First-principles data

| Formula | Symmetry | System | Functional | Remark | Result | observed |
|---|---|---|---|---|---|---|
| ordered Cd<sub>0.4</sub>Mg<sub>0.6</sub>S<sub>0.4</sub>Te<sub>0.6</sub> | #160 | +2% biaxial strain in the (0001) plane, other dimensions held | PET-MAD-S 1.6 (machine-learned potential) | - | lowest optical phonon at the zone centre (negative if imaginary) 23.12 cm⁻¹ | - |
| cesium yttrium telluride (CsYTe<sub>2</sub>) | #164 | - | r²SCAN | - | lowest optical phonon at the zone centre (negative if imaginary) 45.63 cm⁻¹; mean lattice thermal conductivity at 300 K 1.884 W/(m K); lattice thermal conductivity across the c axis at 300 K 2.174 W/(m K); lattice thermal conductivity along the c axis at 300 K 1.304 W/(m K); mean lattice thermal conductivity at 300 K with a single isotope of each element 1.891 W/(m K) | - |
| Ti2AgAl3 | Cmmm | -1.5% biaxial strain in the (010) plane | PBEsol | - | lowest optical phonon at the zone centre (negative if imaginary) 120.5 cm⁻¹ | - |
| calcium telluride | #194 | +0.5% uniaxial strain along [1-100] | PBEsol | - | lowest optical phonon at the zone centre (negative if imaginary) 84.43 cm⁻¹; mean lattice thermal conductivity at 300 K 4.979 W/(m K); lattice thermal conductivity across the c axis at 300 K 4.629 W/(m K); lattice thermal conductivity along the c axis at 300 K 5.679 W/(m K); mean lattice thermal conductivity at 300 K with a single isotope of each element 5.124 W/(m K) | - |
| indium zirconium fluoride (In<sub>2</sub>ZrF<sub>6</sub>) | #164 | - | rVV10 | - | lowest optical phonon at the zone centre (negative if imaginary) 26.45 cm⁻¹ | - |
| Ta2WGe6 | C222 | - | SevenNet-l3i5 (machine-learned potential) | - | lowest optical phonon at the zone centre (negative if imaginary) 82.19 cm⁻¹ | - |
| ordered Cd<sub>0.25</sub>Zn<sub>0.25</sub>Hg<sub>0.5</sub>S<sub>0.25</sub>Te<sub>0.75</sub> | #38 | -2.4% biaxial strain in the (001) plane | vdW-DF2 | - | lowest optical phonon at the zone centre (negative if imaginary) 13.24 cm⁻¹ | - |
| indium cadmium fluoride (In<sub>2</sub>CdF<sub>4</sub>) | #139 | +1.2% biaxial strain in the (001) plane | LDA | - | lowest optical phonon at the zone centre (negative if imaginary) 61.25 cm⁻¹ | - |
| ordered Sn<sub>0.5</sub>Ge<sub>0.5</sub>Se<sub>2</sub> | #12 | +1.5% biaxial strain in the (100) plane, other dimensions held | rVV10 | - | lowest optical phonon at the zone centre (negative if imaginary) 54.93 cm⁻¹ | - |
| Ru3RhAl4 | Cmmm | - | PET-OMat-S (machine-learned potential) | - | lowest optical phonon at the zone centre (negative if imaginary) 109.3 cm⁻¹ | - |
| BrI<sub>3</sub>Sn | #4 | at 1 GPa | PET-OMAD-S+D3(BJ) (machine-learned potential) | - | lowest optical phonon at the zone centre (negative if imaginary) 16.28 cm⁻¹ | - |
| HfCu<sub>4</sub>Zn intermetallic | #216 | - | PET-OMat-S (machine-learned potential) | - | lowest optical phonon at the zone centre (negative if imaginary) 91.11 cm⁻¹ | - |
| NaSc2BiO6 | R3 | - | MACE-MPA-0 (machine-learned potential) | - | lowest optical phonon at the zone centre (negative if imaginary) 146.9 cm⁻¹ | - |
| B<sub>3</sub>CMo<sub>6</sub> | #38 | -0.5% biaxial strain in the (001) plane | SevenNet-0 (machine-learned potential) | - | lowest optical phonon at the zone centre (negative if imaginary) -129.3 cm⁻¹ | - |
| bismuth telluroiodide | #12 | - | r2SCAN+D3(BJ) | - | lowest optical phonon at the zone centre (negative if imaginary) 34.53 cm⁻¹ | - |
| h-boron nitride | #194 | +0.5% uniaxial strain along [11-20] | r2SCAN+rVV10 | - | lowest optical phonon at the zone centre (negative if imaginary) 54.02 cm⁻¹; mean lattice thermal conductivity at 300 K 266.8 W/(m K); lattice thermal conductivity across the c axis at 300 K 396.2 W/(m K); lattice thermal conductivity along the c axis at 300 K 7.868 W/(m K); mean lattice thermal conductivity at 300 K with a single isotope of each element 328.5 W/(m K) | unstrained BN (h-BN, P63/mmc): thermal conductivity 602 W/(m K) (in the basal plane, 298 K, trilayer, uncertainty 247); unstrained BN (hexagonal, P63/mmc): thermal conductivity 25.12 W/(m K) (293 K), thermal conductivity 1.7 W/(m K) (polycrystal, along c, 298 K, pyrolytic BN, textured) |
| BiGe<sub>2</sub>SbSe<sub>5</sub> | #8 | -0.5% uniaxial strain along [100] | PBEsol | - | lowest optical phonon at the zone centre (negative if imaginary) -44.55 cm⁻¹ | - |
| iron monophosphide | #109 | - | CHGNet 0.3.0 (machine-learned potential) | - | lowest optical phonon at the zone centre (negative if imaginary) 45.74 cm⁻¹ | - |
| SnIn intermetallic | #12 | - | PBEsol | - | lowest optical phonon at the zone centre (negative if imaginary) 29.33 cm⁻¹ | - |
| ditantalum silicide | #164 | -2% biaxial strain in the (10-10) plane | PBEsol | - | lowest optical phonon at the zone centre (negative if imaginary) 120.3 cm⁻¹ | - |
| YScAg<sub>4</sub> intermetallic | #12 | - | r²SCAN | - | lowest optical phonon at the zone centre (negative if imaginary) 76.39 cm⁻¹ | - |
| TiTaW<sub>2</sub> intermetallic | #216 | - | PBEsol | - | lowest optical phonon at the zone centre (negative if imaginary) 146.3 cm⁻¹; electron-phonon coupling constant λ 0.552; electrons' mean free path at 300 K 5.225 nm | - |
| Cs2PbCl4Br2 | I4/mmm | - | PET-MAD-S 1.6 (machine-learned potential) | - | lowest optical phonon at the zone centre (negative if imaginary) 23.94 cm⁻¹ | - |
| HfTiZr2Co2Si6 | Cm | - | SevenNet-l3i5 (machine-learned potential) | doubtful: it relaxed to a cell whose proportions differ from the given one's by over 8% | lowest optical phonon at the zone centre (negative if imaginary) -67.19 cm⁻¹ | - |
| AgNi<sub>5</sub> intermetallic | #47 | on the lattice of AgCu5 | MACE-MPA-0 (machine-learned potential) | - | lowest optical phonon at the zone centre (negative if imaginary) 80.09 cm⁻¹ | - |
| CO2 | C2221 | - | r²SCAN | - | lowest optical phonon at the zone centre (negative if imaginary) -118.7 cm⁻¹; mean electronic relative permittivity 3.092; long-wavelength refractive index (mean over directions) 1.758 | CO2 (solid, Pa-3): refractive index 1.41 (at 589 nm) |
| tantalum cobalt silicide (Ta<sub>4</sub>CoSi) | #97 | -1.6% uniaxial strain along [110] | r²SCAN | - | lowest optical phonon at the zone centre (negative if imaginary) 91.55 cm⁻¹ | - |
| YAlO3 | Pnma | -0.8% biaxial strain in the (001) plane | r²SCAN | - | lowest optical phonon at the zone centre (negative if imaginary) 131.4 cm⁻¹; mean electronic relative permittivity 3.852; long-wavelength refractive index (mean over directions) 1.963 | unstrained YAlO3 (Pnma): refractive index 1.95; unstrained YAlO3 (orthorhombic distorted perovskite (Pbnm), Pnma): electronic permittivity 3.677 (single crystal, along a, 300 K, spectroscopic ellipsometry) |
| SiBi4Se7 | P-3m1 | - | rVV10 | - | lowest optical phonon at the zone centre (negative if imaginary) -85.07 cm⁻¹ | - |
| Al<sub>4</sub>O<sub>2</sub>Se<sub>3</sub> | #12 | - | PET-MAD-S 1.6 (machine-learned potential) | - | lowest optical phonon at the zone centre (negative if imaginary) 38.58 cm⁻¹ | - |
| barium copper silver oxide (Ba<sub>2</sub>Cu<sub>3</sub>AgO<sub>4</sub>) | #12 | - | r²SCAN | - | lowest optical phonon at the zone centre (negative if imaginary) 26.91 cm⁻¹; mean electronic relative permittivity 5.498; long-wavelength refractive index (mean over directions) 2.345 | - |
| lanthanum iron carbide (LaFe<sub>2</sub>C<sub>2</sub>) | #139 | +1.5% biaxial strain in the (001) plane | HSE06 | - | lowest optical phonon at the zone centre (negative if imaginary) 107.0 cm⁻¹ | - |